Simulation summary

NaSeO2 in P2/c was studied in r²SCAN+rVV10, where its average electron effective mass equals 1.00 m_0.
Within DFT (r2SCAN), Mo8Mn in I4/mmm is found to have a maximum integrated spin magnetization within an atomic sphere of 3.34 Bohr magnetons.
Within DFT (r2SCAN), ZnPd₁₂Ni₃ in P4/mmm is found to have a main component Vzz of the EFG tensor at Zn of 0.08 ×10²¹ V/m², a ηQ(Zn) of 0.00, a Zn quadrupolar coupling constant CQ (absolute value) of 0.244 MHz and a highest nuclear quadrupole resonance frequency of zinc of 0.073 MHz.
ZnIrTi₄ in P4/mmm was studied in DFT (r2SCAN), where its Ti 3d partial density of states at the Fermi level per eV per Ti atom equals 0.64, its Ir 5d partial density of states at the Fermi level per eV per Ir atom equals 0.21 and its Zn 3d partial density of states at the Fermi level per eV per Zn atom equals 0.015.
Within r²SCAN+rVV10, AcLaTl₂S₄ in P2/m is found to have an energy above the convex hull of 30 meV/atom, a cohesive energy of the solid of 4.86 eV per atom, a density ρ of 6.28 g/cc and a formation enthalpy with spin-orbit coupling of -1.685 eV per atom.
Pd₃Rh₃Ta₂ in Pmmm was studied in DFT (r2SCAN), where its mean ε2 over 800–2500 nm (interband only, no Drude term) equals 28.
The neutral point defect Cu_Se in CuScSrSeTe₂ in Cmcm (36-atom cell) was studied in DFT-PBEsol, where its mean outward relaxation of the nearest neighbours around the defect equals 0.079 angstrom and its largest atomic shift in the host crystal equals 0.105 angstrom.
HfW₃Se₄Te₄ in Pmm2 was studied in r²SCAN+rVV10, where its ΔEf equals -0.48 eV per atom.
Within r²SCAN shifted to the HSE06 gap+SOC, YPoBr in Pmmn is found to have a theoretical absorption threshold measured from the band-gap energy of 0.88 eV, a direct absorption onset at α = 10 μm⁻¹ of 2.25 eV, an α_direct at λ = 589 nm of 4.3 per μm and a η_max of an ideal 0.5 μm thick solar cell (direct transitions only) of 11.7 %.
Within PBEsol+D3, Bi₂Na₃Rb₂Cs in R3̄m (remark: doubtful: it includes the strain energy of another functional's geometry) is found to have a ΔEf of -0.34 eV per atom.
Within BEEF-vdW, Bi₃Sb₂Te in P3̄m1 is found to have a mean atomic volume of 34.2 Å³ per atom.
Within r²SCAN+U, FeMnK₂Cl₆ in I4/m is found to have a conduction-band effective mass parallel to the ab plane of 1.3 m_0 and an electron mass parallel to the c-axis of 1.3 m_0.
Within DFT (r2SCAN), NbAs in P63/mmc is found to have a reflectivity (450 nm) of 50 %, a reflectivity (550 nm) of 52 %, a reflectivity (633 nm) of 54 % and a reflectivity (650 nm) of 56 %.
Within r²SCAN+SOC, electrons in CoSi3P3 in P21 is found to have a peak thermoelectric power factor per relaxation time at 300 K of 29 ×10¹⁰ W/(m K² s), a peak thermoelectric power factor per relaxation time at 600 K of 49 ×10¹⁰ W/(m K² s) and a peak thermoelectric power factor per relaxation time at 900 K of 58 ×10¹⁰ W/(m K² s).
AgNi₅Se in P4/mmm (on the lattice of Pd5AgSe) was studied in PBEsol+DMFT, where its largest persistent d-electron local moment in the paramagnet equals 0.721 Bohr magnetons, its largest instantaneous d-shell magnetic moment equals 1.040 Bohr magnetons and its quasi-particle mass in units of the bare band mass equals 5.245.
InTiNi₂ in Fm3̄m was studied in DFT (r2SCAN), where its ΔEf equals -0.37 eV per atom. When it is measured, the formation enthalpy is -114 kJ/mol (by high-temperature direct reaction calorimetry).
BiUTe in P4/nmm was studied in HSEsol, where its highest spin moment of any atom equals 2.705 Bohr magnetons.
Rb₅KAsBi in P3m1 was studied in DFT-PBEsol, where its N(E) within ~0.4 eV of EF equals 0.782 states/eV per atom and its E_mix (ref. K₆AsBi and Rb₆AsBi, both P6̄m2) equals 6.118 meV/atom.
Within r²SCAN+rVV10, CaLa2S4 in Pnma is found to have a mh* (∥ c) of 0.53 m_0, a mh* (∥ b) of 4.2 m_0 and an effective mass of holes in the a direction of 4.4 m_0.
GdLiCl₄ in I4₁/a was studied in DFT (r2SCAN), where its magnetic moment per atom equals 1.17 μB per atom.
Within PBEsol+SOC, BaPdSb2 in Cmcm is found to have an intrinsic resistivity at 300 K of 39.0 μΩ·cm.
Within hybrid DFT (HSE06), olivine-type NiLiPO₄ is found to have a ΔEf of -2.22 eV per atom.
Within r²SCAN+U, TlPu2O6 in P312 is found to have an energy above the convex hull of 247 meV/atom and a density ρ of 9.85 g/cc.
La₂AsS in P4/mmm was studied in DFT-PBEsol, where its frequency of the lowest Γ-point optical mode (negative values denote imaginary frequencies) equals 83.63 cm^-1.
PuLi₂Na₃O₆ in C2/m was studied in DFT (r2SCAN), where its hole effective mass at 13° from [101̄] equals 1.9 m_0, its hole effective mass at 10° from [101] equals 6.2 m_0 and its mh* (∥ b) equals 8.2 m_0.
Within DFT (r2SCAN), PtRh₂Mn in I4̄m2 is found to have a magnetic moment per atom of 0.00 μB per atom.
Within DFT (r2SCAN), HfNb3V8 in P3m1 is found to have a Hf 5d PDOS per atom integrated over occupied states of 3.1, a centroid of the occupied Hf 5d PDOS (EF = 0) of -1.33 eV, a Nb 4d PDOS per atom integrated over occupied states of 4.3, a centroid of the occupied Nb 4d PDOS (EF = 0) of -1.46 eV, a V 3d PDOS per atom integrated over occupied states of 4.0 and a centroid of the occupied V 3d PDOS (EF = 0) of -1.20 eV.
Within DFT (r2SCAN), KH2PO2 in C2/c is found to have a theoretical band gap of 5.71 eV.
Ga₀.₁₅Sb₀.₁₃Te₀.₇₂ glass was studied in r²SCAN+rVV10 (remark: a learned potential made the glass), where its density ρ equals 5.65 g/cc.
Within r²SCAN+SOC, n-type carriers in AgCaAsO₄ in Cmcm is found to have a 300 K Seebeck coefficient when doped to 1e+18 carriers per cubic centimeter of -373 uV/K, a 300 K Seebeck coefficient when doped to 1e+19 carriers per cubic centimeter of -185 uV/K and a 300 K Seebeck coefficient when doped to 1e+20 carriers per cubic centimeter of -55 uV/K.
Mobile holes (h⁺) in CdS in R3m was studied in r²SCAN+SOC, where its 900 K Seebeck coefficient when doped to 1e+18 carriers per cubic centimeter equals 738 uV/K, its 900 K Seebeck coefficient when doped to 1e+19 carriers per cubic centimeter equals 540 uV/K, its 900 K Seebeck coefficient when doped to 1e+20 carriers per cubic centimeter equals 343 uV/K and its 900 K Seebeck coefficient when doped to 1e+21 carriers per cubic centimeter equals 158 uV/K.
Within r²SCAN+rVV10, BeZn₂O₃ in Imm2 is found to have a mean atomic volume of 9.8 Å³ per atom.